DFT results

Sc incorporated on Al or Ga sites at the Al0.5Ga0.5As/GaAs(001) heterojunction interface, 1.56×10¹⁴ cm⁻² by HSE06 => E(solute at interface) − E(solute in bulk GaAs) -0.09 eV, E(solute at interface) − E(solute in bulk Al0.5Ga0.5As) 0.03 eV, energy change on moving the impurity from the interior of GaAs to the interior of Al0.5Ga0.5As -0.12 eV, band offset shift (Al0.5Ga0.5As − GaAs) 0.02 eV
stannite-type Ag2ZnSnS4, point defect Br_{S}, 1 out of 16 by DD-RSH-CAM (remark: doubtful) => net spin magnetization integrated over the cell 0.500 μB, maximum site-projected spin moment 0.107 μB
CdS (space group No. 186), point defect S_{i} by r2SCAN+rVV10 with HSE06 band edges => zero-phonon line energy E_ZPL for capture of an electron by the defect with charge +1 1.64 eV, Franck–Condon shift for electron capture at charge +1 0.45 eV, average phonon energy for electron capture in charge state +1 33 meV, lower-bound estimate of the Huang–Rhys parameter S for electron trapping in charge state +1 13.6, classical nonradiative multiphonon (NMP) barrier for electron capture in charge state +1 0.78 eV, peak photon energy emitted if electron capture by the +1 charge state is radiative 1.19 eV
Y6CoRh5 (space group Cmmm) by r2SCAN+SOC => orbital moment μ_L of Co for b-axis magnetisation 0.052 μB, μ_orb of Co (spins ∥ a) 0.052 μB
amorphous Sc2O3, interstitial C, mean over sites by HSE06 (remark: this method failed its lab check; a learned potential made the glass) => E(-1/0) - E_VBM 3.46 eV, E_CBM - E(-1/0) 2.02 eV, E(-2/-1) - E_VBM 3.74 eV, E_CBM - E(-2/-1) 1.74 eV, E(-3/-2) - E_VBM 4.50 eV, E_CBM - E(-3/-2) 0.98 eV
BaPtP (space group No. 187) by HSE06 => density of states within about 0.2 eV of the Fermi energy 0.417 states/eV per atom, Fermi velocity averaged over the Fermi surface 6.241 10⁵ m/s
Ba2Zn2SnAs (space group No. 187) by PBEsol => atomic volume 28 Å³/atom
La2Ir4PdGe3 (space group No. 115) by r2SCAN => reflectance (λ = 450 nm) 47 %, reflectance (λ = 550 nm) 52 %, reflectance (λ = 633 nm) 52 %, reflectance (λ = 650 nm) 54 %
ordered Sr0.5Ca0.5S (space group No. 129), evaluated at temperature T = 300 K by r2SCAN+rVV10 => cutoff frequency for 50% of the phonon heat transport in 100 nm grains 98 cm-1, cutoff frequency for 90% of the phonon heat transport in 100 nm grains 164 cm-1
ZrCo4Zn (space group No. 216) by r2SCAN => theoretical E_gap 0.0 eV
La2O2Te (space group No. 164) by PBEsol => atomic volume 22 Å³/atom [lab value: La2O2Te (I4/mmm): volume 22.13 Å³/atom (diffraction)]
Ti4CoNi8Al3 (space group P4/mmm), at 8 GPa by r2SCAN => total magnetic moment per atom 0.4 μ_B/atom
amorphous hafnium aluminum zirconium oxynitride (Hf0.8Al0.11Zr0.09O1.439N0.337) by r2SCAN+rVV10 (remark: a learned potential made the glass) => high-frequency dielectric constant ε_∞ 4.82, ε_static 21.2
half-Heusler GdNiBi, evaluated at temperature T = 300 K by r2SCAN => force from third-order IFCs as % of that from second-order IFCs at classical thermal displacements 15, percent 4-phonon contribution to τ⁻¹ of heat-carrying phonons 8, percentage contribution of tunneling to thermal conductivity 1
NdMnGeH (space group No. 129) by r2SCAN => density of states at the Fermi level 0.028 per eV per atom
Y5Mg4Pt2 (space group No. 55) by r2SCAN => minimum Y–Pt interatomic distance 2.83 Å, minimum Mg–Pt interatomic distance 2.90 Å, minimum Y–Mg interatomic distance 3.24 Å